Simulation summary

Calculations on Al4GeO8 in C2/m, no. 12 (-2% uniaxial strain along [100]) with DFT-r2SCAN yield an a-axis length of 11.49 angstrom, a b of 2.924 angstrom, a cell length c of 9.137 angstrom, a density of 4.029 g/cm3, an average nearest-neighbor distance ⟨d_NN⟩ of 1.792 angstrom and a shortest Al–neighbor distance in the first coordination shell of 1.739 angstrom. As measured, unstrained Al4GeO8 (phase not stated) has a density of 3.63 g/cm³.
Calculations on niobium(II) sulfide in Pnma, no. 62 (on the lattice of VS) with HSE12 yield a calculated band gap of 0.00 eV.
With DFT-HSE06, we obtain for PtNi2Si3 in R3m, no. 160 (remark: doubtful: it includes the strain energy of another functional's geometry) an E_f of -0.42 eV/atom.
With r2SCAN + SOC, we obtain for electrons in Sr6Te3SeS2 in C2/m a peak τ-scaled power factor σS²/τ at 300 K of 10 ×10¹⁰ W/(m K² s), a peak τ-scaled power factor σS²/τ at 600 K of 27 ×10¹⁰ W/(m K² s) and a peak τ-scaled power factor σS²/τ at 900 K of 46 ×10¹⁰ W/(m K² s).
With r2SCAN+U+rVV10, we obtain for NiPuBr6 in C2/m, no. 12 an atomic volume of 29.7 Å³/atom.
With DFT-r2SCAN, we obtain for Fe2TeO6 in P42/mnm an elastic shear modulus of 98 GPa and a modulus of elasticity in tension of 252 GPa.
Calculations on ordered Cs0.5Rb1.5PdH4 in P-4, no. 81 (at 1 GPa) with HSE06+BSE yield a spectral position of the lowest-energy bright exciton of 3.194 eV.
Calculations on PdPt7Si2 in I4/mmm with DFT-r2SCAN yield a V_zz(Pd) of -1.97 ×10²¹ V/m², an electric field gradient asymmetry η at the palladium nucleus of 0.00, an abs(C_Q) for Pd of 31.5 MHz, a highest pure quadrupole resonance frequency of palladium of 9.45 MHz and an electric field gradient asymmetry η at the silicon nucleus of 0.00.
With DFT-r2SCAN, we obtain for CrNb2Te4 in C2/m, no. 12 a V_zz(Cr) of -3.88 ×10²¹ V/m², an electric field gradient asymmetry η at the chromium nucleus of 0.28, an abs(C_Q) for Cr of 14.1 MHz, a highest pure quadrupole resonance frequency of chromium of 7.12 MHz, a V_zz(Nb) of -3.22 ×10²¹ V/m² and an electric field gradient asymmetry η at the niobium nucleus of 0.19.
Calculations on a C–C defect pair (C_O–C_O) in baddeleyite-type hafnium(IV) oxide with DFT-r2SCAN (remark: a level of C_O–C_O may be missing) yield a double donor level (+2/+1) above E_v of 2.76 eV, a donor level (+1/0) above E_v of 3.00 eV, an acceptor level (0/-1) above E_v of 3.30 eV, a double acceptor level (-1/-2) above E_v of 3.50 eV and a transition level (-2/-4) above E_v of 3.93 eV.
With r2SCAN+U+rVV10, we obtain for Bi2CoO3(SO4) in Pbcm, no. 57 an atomic volume of 13.6 Å³/atom. In the lab, it shows a volume of 13.82 Å³/atom (diffraction).
Calculations on Ac2CdMnO6 in C2/m, no. 12 with r2SCAN+U yield an E_f of -2.79 eV/atom.
Calculations on Na2HPSe4 in P1, no. 1 (on the lattice of Cu2HPSe4) with GW (G0W0 from r2SCAN) yield a calculated band gap of 2.83 eV.
Calculations on Ti6GaSn2 in P-62m, no. 189 with DFT-r2SCAN yield a N(E_F) with SOC of 0.70 per eV per atom.
Calculations on C3H8ClNO2 in P2_12_12_1, no. 19 with r2SCAN+rVV10 yield an E_f of -0.59 eV/atom.
Calculations on anti-ThCr2Si2-type Gd2BiO2 (+1% biaxial strain in the (001) plane) with DFT-r2SCAN yield a wavenumber of the lowest-lying optical phonon at the Brillouin zone centre (negative if imaginary) of 52.47 cm^-1.
With r2SCAN+rVV10, we obtain for the (20-23) facet of Li7CaBi in P3m1, no. 156 a surface energy of 0.53 J/m2.
Calculations on Na2HOCl in P2_1/m, no. 11 with DFT-PBEsol yield an atomic volume of 15.0 Å³/atom.
Calculations on hexagonal CaIn2P2 (0001) on monoclinic TiS3 (001) with r2SCAN+rVV10 yield an interface separation energy of 1.04 J/m2, a minimum atom–atom distance between film and substrate of 2.48 angstrom and a dipole-induced potential shift at the interface of -1.35 eV.
Calculations on LiNb7O12 in P2_1/c, no. 14 with DFT-r2SCAN yield a VB1–VB2 splitting in the spin channel of the VBM of 0.00 eV.
Calculations on Pt7CuBi2Sb2 in I4/mmm, no. 139 with DFT-r2SCAN yield a V_zz(Cu) of -0.37 ×10²¹ V/m², an electric field gradient asymmetry η at the copper nucleus of 0.00, an abs(C_Q) for Cu of 1.99 MHz, a highest pure quadrupole resonance frequency of copper of 0.993 MHz, a V_zz(Bi) of -12.8 ×10²¹ V/m² and an electric field gradient asymmetry η at the bismuth nucleus of 0.00.
With DFT-r2SCAN, we obtain for a C–N defect pair (C_Si–N_C) in 4H-carborundum a lowest energy found relative to the nearest-neighbour configuration for defects 3.61 Å apart in charge state +1 of 0.12 eV.
With DFT-r2SCAN, we obtain for Y5Mg in Cm, no. 8 a ρλ along the worst axis of 65.2 ×10⁻¹⁶ Ω m².
Calculations on Ga3AsTe2Se in Cm with r2SCAN + SOC (remark: The undoped crystal's own electrons and holes change the coefficient by 10 μV/K or more up to 10¹⁸ per cm³ at 900 K, and the second set's often at heavier doping and lower temperature too. Those values hang on the gap, and on giving electrons and holes the same relaxation time. r2SCAN usually makes a gap too narrow. HSE06 gives these bands a gap of 1.31 eV) yield a relaxation-time-normalized electrical conductivity of the undoped crystal along its most conductive axis at 600 K of 0.0010 ×10¹⁸ per Ω m s, a relaxation-time-normalized electrical conductivity of the undoped crystal along its most conductive axis at 900 K of 0.038 ×10¹⁸ per Ω m s, an undoped conductivity-to-relaxation-time ratio in the second most conductive principal direction at 600 K of 0.00087 ×10¹⁸ per Ω m s, an undoped conductivity-to-relaxation-time ratio in the second most conductive principal direction at 900 K of 0.033 ×10¹⁸ per Ω m s, an intrinsic conductivity per relaxation time σ/τ at 600 K along the least conductive axis of 0.00052 ×10¹⁸ per Ω m s and an intrinsic conductivity per relaxation time σ/τ at 900 K along the least conductive axis of 0.020 ×10¹⁸ per Ω m s.